* trigonal Ti₂Sn₂S₅Se₃ [#156]: PET-OMat-S+D3(BJ) (machine-learned potential) elastic constant C44 9.74 GPa, Poisson's ratio (Hill average) 0.276
* chalcopyrite AgGaSe₂: DFT (r2SCAN) elastic constant C44 21.02 GPa, Poisson's ratio (Hill average) 0.362, longitudinal speed of sound in a polycrystal 3.820 km/s, transverse speed of sound in a polycrystal 1.775 km/s, elastic Debye temperature 203.9 K [measured: C44 21.2 GPa (inelastic neutron scattering), Debye temperature 156 K (chalcopyrite)]
* trigonal Sr₂Zn₂O₂SeTe [#156]: PET-OMat-S (machine-learned potential) elastic constant C44 21.51 GPa, Poisson's ratio (Hill average) 0.293, longitudinal speed of sound in a polycrystal 4.050 km/s, transverse speed of sound in a polycrystal 2.192 km/s, elastic Debye temperature 257.2 K
* tetragonal vanadium copper arsenide (VCuAs) [#129]: PET-OMat-S (machine-learned potential) elastic constant C44 34.13 GPa, highest zone-centre vibration of the computed cell 316.4 cm⁻¹, Poisson's ratio (Hill average) 0.333, longitudinal speed of sound in a polycrystal 4.853 km/s, transverse speed of sound in a polycrystal 2.429 km/s, elastic Debye temperature 332.5 K
* hexagonal intermetallic YZnGa [#186]: PET-OMAD-S (machine-learned potential) elastic constant C44 64.65 GPa, Poisson's ratio (Hill average) 0.208, longitudinal speed of sound in a polycrystal 4.829 km/s, transverse speed of sound in a polycrystal 2.933 km/s, elastic Debye temperature 359.5 K
* tetragonal intermetallic HfCuZn₆ [#123]: SevenNet-0 (machine-learned potential) (remark: doubtful: it relaxed to a cell whose proportions differ from the given one's by over 8%) elastic constant C44 20.00 GPa, Poisson's ratio (Hill average) 0.414, longitudinal speed of sound in a polycrystal 3.932 km/s, transverse speed of sound in a polycrystal 1.506 km/s, elastic Debye temperature 204.9 K
* rhombohedral NaGeSb [#160]: SevenNet-l3i5+D3(BJ) (machine-learned potential) (remark: doubtful: it relaxed to a cell whose proportions differ from the given one's by over 8%) elastic constant C44 11.54 GPa, Poisson's ratio (Hill average) 0.300, longitudinal speed of sound in a polycrystal 3.033 km/s, transverse speed of sound in a polycrystal 1.622 km/s, elastic Debye temperature 180.0 K
* rhombohedral Al₅PSb₄ [#160]: PET-OMAD-S (machine-learned potential) elastic constant C44 25.24 GPa, Poisson's ratio (Hill average) 0.279, Vickers hardness (empirical estimate) 4.278 GPa, longitudinal speed of sound in a polycrystal 4.819 km/s, transverse speed of sound in a polycrystal 2.668 km/s, elastic Debye temperature 294.1 K
* tetragonal indium chromium oxide (In₂CrO₆) [#121]: MACE-MPA-0 (machine-learned potential) elastic constant C44 26.37 GPa, Poisson's ratio (Hill average) 0.366, longitudinal speed of sound in a polycrystal 5.766 km/s, transverse speed of sound in a polycrystal 2.647 km/s, elastic Debye temperature 379.2 K
* CuCd2AlSe4 [I-4]: MACE-MPA-0 (machine-learned potential) elastic constant C44 25.81 GPa, highest zone-centre vibration of the computed cell 321.8 cm⁻¹, Poisson's ratio (Hill average) 0.345, longitudinal speed of sound in a polycrystal 3.781 km/s, transverse speed of sound in a polycrystal 1.839 km/s, elastic Debye temperature 207.9 K
* tetragonal intermetallic NbIr₂Co [#123]: PET-OMat-S (machine-learned potential) elastic constant C44 199.6 GPa, Poisson's ratio (Hill average) 0.247, longitudinal speed of sound in a polycrystal 5.556 km/s, transverse speed of sound in a polycrystal 3.219 km/s, elastic Debye temperature 438.8 K
* rhombohedral HgZnSeTe [#160]: PET-OMat-S (machine-learned potential) elastic constant C44 15.50 GPa, Poisson's ratio (Hill average) 0.321, longitudinal speed of sound in a polycrystal 3.110 km/s, transverse speed of sound in a polycrystal 1.597 km/s, elastic Debye temperature 171.1 K
* tetragonal intermetallic MnNi₂Al₃ [#123]: DFT (r2SCAN) (remark: doubtful) elastic constant C44 131.8 GPa, Poisson's ratio (Hill average) 0.265, longitudinal speed of sound in a polycrystal 6.336 km/s, transverse speed of sound in a polycrystal 3.583 km/s, elastic Debye temperature 512.5 K
* hexagonal niobium iridium germanide (NbIrGe) [#187]: MACE-MPA-0 (machine-learned potential) elastic constant C44 66.26 GPa, Poisson's ratio (Hill average) 0.389, longitudinal speed of sound in a polycrystal 5.271 km/s, transverse speed of sound in a polycrystal 2.247 km/s, elastic Debye temperature 303.1 K
* Sc2SeTe [P63/mmc]: MACE-MPA-0 (machine-learned potential) elastic constant C44 55.85 GPa, Poisson's ratio (Hill average) 0.287, longitudinal speed of sound in a polycrystal 4.586 km/s, transverse speed of sound in a polycrystal 2.506 km/s, elastic Debye temperature 291.6 K